Simulation summary

## BaCuF4 (Cmc21)
r2SCAN and HSE06 results
remark: signs depend on the cell's orientation
d15 coefficient: 1.0 pC/N
d24 coefficient: 22.8 pC/N
d31 coefficient: 2.4 pC/N
d32 coefficient: 1.7 pC/N
d33 coefficient: -6.9 pC/N

## Cs2Hg3I8·H2O (Cm, #8), (010) surface plane, top layer HgI, then I
r2SCAN+rVV10 results
directionally averaged tensile surface stress: 0.0 N/m

## Ga5As3S3 (Pmm2)
r2SCAN with spin–orbit coupling results
σ/τ (undoped, 900 K): 0.0017 ×10¹⁸ per Ω m s

## AcPaPt2Ge2 (P-3m1, #164)
r2SCAN results
400–700 nm absorption cross section per volume of a sphere in water in the small-particle limit: 14 μm²/μm³
700–1350 nm absorption cross section per volume of a sphere in water in the small-particle limit: 4.6 μm²/μm³

## Fe2Co5Ni (I4/mmm), -2% uniaxial strain along [001]
r2SCAN results
V/N: 11.0 Å³/atom

## C6H12N10O3 (P-1)
r2SCAN+rVV10 results
V/N: 9.1 Å³/atom
measured: volume = 9.40 Å³/atom (296 K, diffraction)

## GaSiTe4 (I-4)
r2SCAN+rVV10 results
per-atom electron population of the occupied Te(5p) states: 4.2
E_F-referenced center of mass of the occupied Te 5p partial DOS: -2.33 eV

## Pt2CuAl (I4/mmm, #139)
r2SCAN results
in-plane ρ_0 × λ (⊥ c): 14.20 10⁻¹⁶ Ω m²
out-of-plane (c-axis) ρλ product: 7.534 10⁻¹⁶ Ω m²

## Ag7PbP3S12 (P21/c), on the r2SCAN structure
B3LYP results
remark: it relaxed far from the starting structure
calculated smallest direct gap: 3.04 eV

## LaMg2NbN4 (Pmn21)
r2SCAN results
frequency of the strongest IR mode: 639 cm^-1
intensity of the strongest infrared line: 2598 km/mol
infrared intensity sum: 10048 km/mol
highest LO frequency of the IR-active modes: 823 cm^-1

## Ba2MgZn4Ge3 (P-4m2, #115)
r2SCAN results
ε_2^inter(3 eV): 18
ε_2^inter(5 eV): 5.8

## amorphous Ti0.9Al0.1O1.67N0.19 on a GaN substrate
r2SCAN with hybrid band edges results
remark: a learned potential made the glass
valence-edge offset (hole barrier): 0.361 eV

## RbAgCeF6 (P312)
r2SCAN results
band gap pressure coefficient: -57.7 meV/GPa
calculated dE_g/d ln V: 1.03 eV
calculated direct-gap volume deformation potential a_V: 1.00 eV
bulk modulus: 17.8 GPa

## SrAgAs (P63/mmc, #194), (10-11) surface plane
r2SCAN+rVV10 results
specific surface energy: 0.98 J m-2

## MgAu6Sb (P4/mmm, #123)
r2SCAN results
Drude plasma energy ħΩ_p: 5.59 eV
rms electron group velocity at E_F: 8.31 ×10⁵ m/s
electrical resistivity times electron MFP: 14.0 ×10⁻¹⁶ Ω m²
lowest plasma frequency ω_p: 5.03 eV
largest principal value of ω_p: 5.85 eV
best-axis ρλ: 12.9 ×10⁻¹⁶ Ω m²

## Ho2Si2O7 (Pnma, #62)
r2SCAN results
Ho-projected ⟨ω_ph⟩: 134 cm^-1
Si-projected ⟨ω_ph⟩: 597 cm^-1
O-projected ⟨ω_ph⟩: 494 cm^-1

## VIr5Al4 (P4/mmm, #123)
r2SCAN results
absolute value of the spin moment μ_S at the V site (SOC included): 0.99 μ_B

## TiNbMoZn (P4mm, #99), under uniaxial strain of -2% in the [001] direction
HSE06 results
frequency of the lowest Γ-point optical mode (negative values denote imaginary frequencies): 142.0 cm^-1

## Mn2CoNi (Cmmm)
PBEsol results
density of electronic states g(E) within roughly 0.2 eV on either side of the Fermi level: 1.325 states/eV per atom
average Fermi velocity: 2.643 10⁵ m/s
spin polarization near the Fermi level: 37.00 %
largest atomic spin magnetic moment: 1.061 μ_B
E_MAE (easy axis > 0): 0.024 meV atom⁻¹
magneto-crystalline anisotropy energy (MAE) per volume (positive values favour an easy axis): 0.379 MJ/m³

## GaAlPSb (P3m1, #156)
LDA results
V/N: 24.0 Å³/atom

## film of orthorhombic RuB2 (001) on monoclinic ZrO2 (110)
r2SCAN+rVV10 results
shortest nearest-neighbour distance across the interface: 2.05 Å
interface dipole: -0.13 eV

## Sr3PuN4 (Fmm2, #42)
r2SCAN results
ΔE_hull: 3 meV atom⁻¹
energy of cohesion: 4.51 eV per atom
mass per unit volume: 6.68 g/cm³
spin-orbit-corrected formation energy per atom: -1.086 eV per atom

## Sr2ZnBiP (Cmc21)
r2SCAN+rVV10 results
V/N: 28.7 Å³/atom

## La3AgO6 (P2/m, #10), (110) surface plane, film 12.7 angstroms in thickness
HSE06 results
valence band maximum below the vacuum level: 6.33 eV